Rb2Cr2Se2S (C2/m, #12) by r²SCAN+rVV10 -> calculated lowest direct bandgap 1.04 eV
Cs2SnS14 (P21/c, #14) by HSE06 hybrid DFT -> calculated lowest direct bandgap 2.43 eV, calculated E_gap with SO coupling 2.43 eV, calculated lowest direct energy gap with spin–orbit effects 2.43 eV [measured: band gap = 2.44 eV]
AgBiMo2O8 (I-4m2) by HSE06 hybrid DFT -> calculated lowest direct bandgap 3.45 eV, calculated E_gap with SO coupling 2.94 eV, calculated lowest direct energy gap with spin–orbit effects 3.03 eV
Tl2CaCdCl6 (P4mm, #99) by HSE06 hybrid DFT -> calculated lowest direct bandgap 5.31 eV, calculated E_gap with SO coupling 4.98 eV, calculated lowest direct energy gap with spin–orbit effects 5.01 eV
RbK3Ag2As2 (Pm) by HSE06 hybrid DFT -> calculated lowest direct bandgap 1.89 eV, calculated E_gap with SO coupling 1.78 eV
SiH2Br6 (C2/c, #15) by HSE06 hybrid DFT -> calculated lowest direct bandgap 5.32 eV, calculated E_gap with SO coupling 5.23 eV
C15H14O6 (P21, #4) by HSE06 hybrid DFT -> calculated lowest direct bandgap 4.87 eV, calculated E_gap with SO coupling 4.82 eV
K2DyHoSe4 (P2/m, #10) by HSE06 hybrid DFT (remark: 4f levels left out) -> calculated lowest direct bandgap 2.71 eV
CdBe2Te3 (Cc, #9) by HSE06 hybrid DFT -> calculated lowest direct bandgap 2.97 eV, calculated E_gap with SO coupling 2.40 eV
Ba2Mn3Bi2O2 (I4/mmm, #139) by HSE06 hybrid DFT -> calculated lowest direct bandgap 0.91 eV
Fr4AmO5 (C2) by HSE06 hybrid DFT -> calculated lowest direct bandgap 2.18 eV
Rb2KPuCl6 (P21/c, #14) by HSE06 hybrid DFT -> calculated lowest direct bandgap 3.76 eV
LiClO4 (Pnma) by rev-vdW-DF2 -> calculated lowest direct bandgap 5.84 eV
ThAl4C4 (P-3m1, #164) by HSE06 hybrid DFT -> calculated lowest direct bandgap 0.98 eV
ZrW2O8 (P213) by r²SCAN0 -> calculated lowest direct bandgap 6.48 eV [measured: band gap = 4.0 eV]
BaAgRhF6 (P312, #149) by HSE06 hybrid DFT -> calculated lowest direct bandgap 4.41 eV, calculated E_gap with SO coupling 4.34 eV
molybdenite (molybdenum disulphide) (P63/mmc, #194) by GW (G₀W₀@r²SCAN) -> calculated lowest direct bandgap 2.09 eV, Z_VBM 0.75, quasiparticle renormalization factor Z at the CBM 0.74, calculated E_gap with SO coupling 1.41 eV, calculated lowest direct energy gap with spin–orbit effects 2.01 eV
Zn3Al2Se6 (R3, #146) by HSE06 hybrid DFT -> calculated lowest direct bandgap 2.85 eV, calculated E_gap with SO coupling 2.77 eV
CsGaSe2 (C2/c, #15) by HSE06 hybrid DFT -> calculated lowest direct bandgap 3.54 eV
CaZnNp2O8 (Cmmm, #65) by HSE06 hybrid DFT -> calculated lowest direct bandgap 3.32 eV
C16H12N4O2S (P-1) by r²SCAN+rVV10 -> calculated lowest direct bandgap 0.85 eV
CsFSI (CsNS2O4F2) (P21/c, #14) by HSE06 hybrid DFT -> calculated lowest direct bandgap 7.68 eV, calculated E_gap with SO coupling 7.65 eV
C6H2PO2F5 (P21) by HSE06 hybrid DFT -> calculated lowest direct bandgap 5.11 eV, calculated E_gap with SO coupling 5.05 eV
KZn2(BO3)Br2 (R32, #155) by HSE06 hybrid DFT -> calculated lowest direct bandgap 5.41 eV, calculated E_gap with SO coupling 5.41 eV [measured: optical gap = 5.93 eV (UV absorption), optical gap = 6.01 eV (UV absorption edge)]
BaMnF6 (Fm-3m, #225) by HSE06 hybrid DFT -> calculated lowest direct bandgap 5.81 eV
K5EuTaP4 (Cc) by HSE06 hybrid DFT -> calculated lowest direct bandgap 1.82 eV
RbKPaBr6 (P-31c, #163) by HSE06 hybrid DFT -> calculated lowest direct bandgap 3.41 eV
KAgSe2 (C2/c, #15) by HSE06 hybrid DFT -> calculated lowest direct bandgap 1.75 eV, calculated E_gap with SO coupling 1.56 eV
Nd2Mn2O7 (Fd-3m, #227) by r²SCAN+U (remark: 4f levels left out) -> calculated lowest direct bandgap 1.41 eV
PaOsSb (F-43m, #216) by HSE06 hybrid DFT -> calculated lowest direct bandgap 0.80 eV
Cr2NbV3(PO4)6 (P1, #1) by HSE06 hybrid DFT -> calculated lowest direct bandgap 2.21 eV
Yb2HfO4 (Pbam, #55) by HSE06 hybrid DFT -> calculated lowest direct bandgap 1.34 eV